Simulation summary

Sb2Se2S [R-3m]
functional: DFT-r2SCAN
net moment: 0.0 μB per atom

TiAg [P-3m1]
functional: DFT-r2SCAN
net moment: 0.0 μB per atom

Y2MoO2 [I4/mmm]
functional: r2SCAN+SOC
remark: not the ground state
net moment: 0.8 μB per atom

rhombohedral Ba2BiSbO6
functional: r2SCANh
net moment: 0.0 μB per atom

Ru6CoAl [Pm-3]
functional: DFT-PBEsol
remark: doubtful
net moment: 0.3 μB per atom

Hf5Fe2Cu [Cmcm]
functional: DFT-r2SCAN
net moment: 0.0 μB per atom

La3Ga3Si [Imm2]
functional: DFT-r2SCAN
net moment: 0.1 μB per atom

La2Pd5Ga3 [Ibam]
functional: DFT-r2SCAN
net moment: 0.0 μB per atom

TiMnCo4Sn2 [P4/nmm], superlattice period 2 + 2
functional: DFT-r2SCAN
net moment: 0.9 μB per atom

Ni8Ge2B3 [Pmmn]
functional: DFT-r2SCAN
net moment: 0.0 μB per atom

calcite-type BaCO3
functional: DFT-r2SCAN
net moment: 0.0 μB per atom

ordered Na3Ba0.5Ca1.5NbP4 [P-3m1]
functional: DFT-HSE06
net moment: 0.0 μB per atom

cubic perovskite BaIrO3
functional: r2SCAN+D3
remark: in its own antiferromagnetic order
net moment: 0.0 μB per atom
lab value: BaIrO3 (C2/m): net moment 0.006 μB/atom (a weak ferromagnet's, saturated only at 20 T, at 5 K)

Ca3RhGa3 [C2/m]
functional: DFT-r2SCAN
net moment: 0.0 μB per atom

CaZnVO4 [Imma]
functional: PBEsol+SOC
net moment: 0.1 μB per atom

La2CoGa7 [P-4m2]
functional: DFT-r2SCAN
net moment: 0.0 μB per atom